Calculated properties

Task: estimate the DFT-r2SCAN result for rhombohedral O₆TeTl₆ [#148].
Answer: V/N 19.5 Å³ per atom
Experiment gives O6TeTl6 (R-3) a volume of 19.02 Å³/atom (diffraction).

Task: estimate the r2SCAN+rVV10 result for cubic Cs₂I₆NaYb [#225].
Answer: modulus of the Yb atomic spin moment with SO coupling 0.58 μB and spin contribution to the total magnetic moment with SOC 0.77 μB per formula unit

Q: What does r2SCAN+U give for tetragonal BaCr₂La₂O₇ [#139]?
A: The Ba root mean square displacement (1D RMSD) at 298 K is 0.068 Å, the La root mean square displacement (1D RMSD) at 298 K is 0.066 Å, the Cr root mean square displacement (1D RMSD) at 298 K is 0.054 Å and the O root mean square displacement (1D RMSD) at 298 K is 0.083 Å.

Q: What does DFT-r2SCAN give for orthorhombic PPd₈Sr₂ [#38]?
A: The d_NN(Pd–P) is 2.26 Å, the first-neighbor distance r(Pd–Pd) is 2.66 Å and the d_NN(Sr–Pd) is 3.05 Å.

Q: What does r2SCAN+rVV10 give for RbMnUS3 [Cmcm]?
A: The V/N is 25.8 Å³ per atom.

Task: estimate the PET-OMAD-S+D3(BJ) (machine-learned potential) result for Mg2ZnCd2S5 [Imm2].
Answer: bulk modulus 65 GPa

Task: estimate the DFT-r2SCAN result for orthorhombic NiY₂ [#62].
Answer: free-carrier plasma energy without interband screening 2.66 eV, unscreened plasma energy (minimum over polarisation directions) 2.02 eV, lowest volume plasmon energy E_p 12.35 eV, solar absorptance of an opaque sample 47 %, visible light transmittance of a 10 nm film 26 % and width of the energy range where the principal components of Re ε differ in sign 0.00 eV

Task: estimate the DFT-HSE06 result for tetragonal ordered LiIn₀.₅Ga₀.₅S₂ [#82].
Answer: wavenumber of the lowest-lying optical phonon at the Brillouin zone centre (negative if imaginary) 104.6 cm⁻¹

Q: What does DFT-r2SCAN give for BaEu2Ti2O7 [I4/mmm]?
A: The ΔE_hull is 0.0 meV/atom, the cohesive energy per atom is 6.36 eV atom⁻¹ and the crystal density is 6.85 g/cc.

Task: estimate the DFT-r2SCAN result for orthorhombic GaGeZr [#63].
Answer: absolute value of the nuclear quadrupole coupling constant of gallium 12.3 MHz, highest Ga NQR frequency 6.28 MHz, zz component of the Ge electric-field-gradient tensor in its principal axis system 15.7 ×10²¹ V/m², EFG asymmetry (Ge) 0.39, absolute value of the nuclear quadrupole coupling constant of germanium 74.2 MHz and highest Ge NQR frequency 12.2 MHz

Q: What does DFT-r2SCAN give for monoclinic Ga₂Ir₄La₃ [#12]?
A: The absorptive part of the interband relative permittivity at 0.5 eV is 66, the absorptive part of the interband relative permittivity at 0.75 eV is 37, the absorptive part of the interband relative permittivity at 1 eV is 32, the absorptive part of the interband relative permittivity at 1.25 eV is 29, the absorptive part of the interband relative permittivity at 1.5 eV is 25 and the absorptive part of the interband relative permittivity at 2 eV is 20.

Q: What does r2SCAN+D4 give for monoclinic NaO₄V₂ [#15]?
A: The ΔE_f is -2.55 eV atom⁻¹.

Q: What does DFT-HSE06 give for trigonal BaSi₂ (+1.5% equibiaxial strain in (0001))?
A: The density of electronic states g(E) within roughly 0.2 eV on either side of the Fermi level is 0.207 states/eV per atom, the ⟨v_F⟩ is 6.134 10⁵ m/s, the elastic strain energy is 4.849 meV/atom and the mean in-plane normal stress in the tension-positive convention is 2.000 GPa.

Q: What does DFT-HSE06 give for monoclinic Ag₆O₇Si₂ [#4]?
A: The calculated E_gap is 1.49 eV.

Task: estimate the r2SCAN+U result for MnPtSbO6 [C2/c].
Answer: logarithmic derivative of the magnetic moment with respect to volume 0.66 and B 143 GPa

Q: What does DFT-r2SCAN give for monoclinic B₄O₈Te [#15]?
A: The electron effective mass for density of states calculations is 12 m0, the effective conduction band density of states (300 K) is 1e+21 cm^-3, the energy separation to the next conduction band is 0.00 eV, the effective mass of holes is 2.6 m0, the hole DOS mass m_dh is 4.5 m0 and the valence band effective density of states N_v at 300 K is 2.4e+20 cm^-3.

Q: What does DFT-r2SCAN give for monoclinic F₂₄Ga₄Mg₄NORb₃ [#8]?
A: The net magnetization is 0.00 μB/atom.

Q: What does DFT-r2SCAN give for hexagonal Ca₅Ir₃O₁₂ [#189] (at 300 kelvin) (remark: metallic, and in good metals electrons carry most of the heat; the lattice part leaves out scattering by electrons, so may be too high)?
A: The a-axis lattice thermal conductivity is 5.2 W/(m K), the lattice thermal conductivity along the b axis is 5.2 W/(m K) and the c-axis phonon thermal conductivity k_ph is 24 W/(m K).

Q: What does DFT-r2SCAN give for tetragonal Ir₃Mg₂PdSi₄ [#115]?
A: The zz component of the Mg electric-field-gradient tensor in its principal axis system is 1.06 ×10²¹ V/m², the EFG asymmetry (Mg) is 0.01, the absolute value of the nuclear quadrupole coupling constant of magnesium is 5.08 MHz, the highest Mg NQR frequency is 1.52 MHz, the zz component of the Pd electric-field-gradient tensor in its principal axis system is 9.68 ×10²¹ V/m² and the EFG asymmetry (Pd) is 0.00.

Q: What does DFT-PBEsol give for orthorhombic C₃OTi₄ [#65]?
A: The ΔE_f is -1.43 eV atom⁻¹.

Task: estimate the r2SCAN+rVV10 result for the monoclinic GePdS₂Se(2 0 1̄) surface [#12] (outermost layer Se, subsurface Pd).
Answer: average surface stress (f_xx + f_yy)/2 (positive in tension) 0.1 N/m

Q: What does DFT-HSE06 give for the H interstitial adjacent to Sc-site Mg in cubic O₃Sc₂ [#206]?
A: The transition level ε(+/0) measured from the VBM is 0.40 eV, the transition level ε(+/0) measured down from the CBM is 5.29 eV, the transition level ε(0/2−) measured from the VBM is 4.17 eV and the transition level ε(0/2−) measured down from the CBM is 1.53 eV.

Task: estimate the r2SCAN+rVV10 result for orthorhombic Ba₅Sb₂Te [#62].
Answer: V/N 42.5 Å³ per atom

Q: What does r2SCAN+U give for CaCoTeO5 [C2/c]?
A: The effective mass of holes at 9° to the bc-plane normal is 14 m0 and the hole effective mass along b is 23 m0.